Calculated properties

MnGe₂Se₄ [Pnma]
functional: HSE06
calculated energy gap: 1.5 eV

SrNi4Sn2 [I4/mcm], neutral Ni vacancy, Ni-rich
functional: r²SCAN
E_f (unrelaxed): 0.62 eV
change in net magnetisation: 0.0 Bohr magnetons

Gd₅Si₃ [P6₃/mcm]
functional: LDA
spin magnetic moment μ_S on the gadolinium atom: 7.05 Bohr magnetons

strontium gallate (SrGa₂O₄) [Pnma], keeping the SrAl₂O₄ lattice
functional: HSE06
⟨d_NN⟩: 2.011 angstrom
mean bond length between the Ga site and its 6 nearest neighbours: 1.980 angstrom

AsPO₄ [Pnma], As 3d core level, reference: arsenic, in space group 166
functional: r²SCAN
binding energy below the valence band edge: 42.51 eV
XPS binding energy shift: 0.81 eV
initial-state core-level shift: -1.29 eV
screening contribution to the core-level shift: 2.10 eV

Pt₂Ge₃ [Pnma]
functional: r2SCAN + SOC
remark: The undoped crystal's own electrons and holes change the coefficient by 10 μV/K or more up to 10²¹ per cm³ at 300 K, up to 10²¹ at 600 K and up to 10²¹ at 900 K, and the second set's often at heavier doping and lower temperature too. Those values, of which some even have their sign reversed, hang on the overlap, and on giving electrons and holes the same relaxation time
intrinsic conductivity per unit relaxation time (σ/τ) at T = 300 K: 270 ×10¹⁸ per Ω m s
intrinsic conductivity per unit relaxation time (σ/τ) at T = 600 K: 270 ×10¹⁸ per Ω m s
intrinsic conductivity per unit relaxation time (σ/τ) at T = 900 K: 270 ×10¹⁸ per Ω m s

Ba₃Se₂S [C2/c]
functional: r2SCAN+rVV10 and r2SCAN
Fröhlich polaron coupling constant for holes: 2.86
polaron binding energy for holes: 74 meV
polaronic hole mass: 1.4 mₑ
mean longitudinal optical phonon energy: 25 meV

BiRbIF₃ [C2/m]
functional: r2SCAN shifted to the HSE06 gap + SOC
long-wavelength limit of the optical refractive index n_∞: 1.94
optical permittivity ε_opt: 3.78
real part of the complex refractive index at 589 nm: 2.05
birefringence Δn at long wavelengths: 0.115
birefringence at a wavelength of 589 nm: 0.169
Abbe number: 11

Ga₃Nb₂Sc₄N₃ [C2/c]
functional: r²SCAN
ρλ product along the least favorable axis: 158 ×10⁻¹⁶ Ω m²

cubic ScPtSb(110) on cubic ScNiBi(110)
functional: r2SCAN+rVV10 with HSE06 band edges
valence band step from ScNiBi to ScPtSb: 0.19 eV
conduction band step from ScNiBi to ScPtSb: 0.76 eV

AlB2-type chromium diboride [P6/mmm]
functional: LDA
remark: doubtful
atomic volume: 7 Å^3/atom
measured: volume = 7.82 Å³/atom (diffraction)

CaAl2Se2S2 [Cccm], at 300 K
functional: r²SCAN
lattice component of thermal conductivity (κ_l): 1.9 W m-1 K-1
κ_L (isotopically pure): 2.0 W m-1 K-1
phonon thermal conductivity for a grain size of 100 nm: 1.6 W m-1 K-1
phononic thermal diffusivity: 1.3 mm²/s
constant-volume heat capacity: 1.55 MJ/(m³ K)
mode-heat-capacity-weighted average anharmonic linewidth as a percentage of frequency: 2.4